* Ru6Zr2HfSc3 [Immm]: PET-OMat-S (machine-learned potential) bulk modulus B0 165 GPa
* Bi2CaO4 [C2/c], Vac_O, 8f site, fractional coordinates 0.1, 0.06, 0.28: r2SCAN with HSE06 band edges (remark: further charges may be stable) ZPL position for hole capture by a center of charge +1 2.36 eV, relaxation energy E_rel (hole capture, initial charge +1) 1.53 eV, mean phonon energy Eph for capture of a hole by the +1 charge state 31 meV, lower-bound Huang-Rhys factor for capture of a hole by the defect with charge +1 49.3, classical barrier height Eb for nonradiative h⁺ capture at q = +1 0.11 eV, peak emission energy Eem for hole capture at charge +1 (if radiative) 0.83 eV
* (100) ZnLu2O4 surface [C2/m], terminated by O over O and Lu, from the bulk band edges: HSE06 surface ionization potential 7.37 eV
* TcReO6 [Fm-3m]: r2SCAN small-sphere absorption in water over the 400–700 nm range 13 μm²/μm³, small-sphere absorption in water over the 700–1350 nm range 33 μm²/μm³
* delafossite ScCuO2 [R-3m], F_O, at the allowed chemical potentials that minimize its formation energy: r2SCAN with HSE06 band edges formation energy for EF in the middle of the band gap 2.08 eV
* Re4WC2N [P-6m2]: r2SCAN ρ 17.90 g/cm^3, E_hull (compound itself excluded from the hull) 96 meV per atom, cohesive energy 7.36 eV atom⁻¹, DOS at the Fermi level 0.23 per eV per atom
* CaPd2Si2 [P4/nmm]: r2SCAN N_3d(EF) of Ca in states/(eV·Ca atom) 0.37, N_4d(EF) of Pd in states/(eV·Pd atom) 0.25, N_3p(EF) of Si in states/(eV·Si atom) 0.47
* ordered La2Br2.5Cl0.5 [C2/m]: r2SCAN+rVV10 resistivity × MFP, worst axis 86.8 ×10⁻¹⁶ Ω m²
* Pt8NiMo2 [C2/m]: r2SCAN Mo local moment -0.04 μ_B, Ni local moment 0.95 μ_B
* Hf3SiN [Cmcm], (110) surface, 6.4 Å film: HSE06 calculated energy band gap 0.00 eV
* Zn5Cu5Hf2 [Pmmm]: r2SCAN resistivity × MFP, worst axis 25.0 ×10⁻¹⁶ Ω m²
* Th2NaRb3S6 [C2/m]: r2SCAN+rVV10 calculated minimum direct energy gap 3.32 eV, bandgap calculated with spin–orbit coupling (SOC) 3.27 eV
* orthorhombic PdS2 [Pbca]: optB88-vdW V/N 19.7 Å³/atom; vs measured: volume = 18.99 Å³/atom (diffraction)
* LaBiCu2O2Se2 [P4mm], O on Se's site, site 1b at 0.5 0.5 0.82, in the growth that favours it most: r2SCAN with HSE06 band edges formation energy for EF in the middle of the band gap 1.22 eV
* NiFeP6 [C2/m]: r2SCAN dNN(Fe–P) 2.19 Å, minimum P–P interatomic distance 2.24 Å, dNN(Ni–P) 2.25 Å
* VZnCsP6O18 [P1]: r2SCAN+U mean Cs Bader volume 38.6 Å³, mean Zn Bader volume 8.3 Å³, mean V Bader volume 8.0 Å³, mean P Bader volume 2.9 Å³, mean O Bader volume 16.6 Å³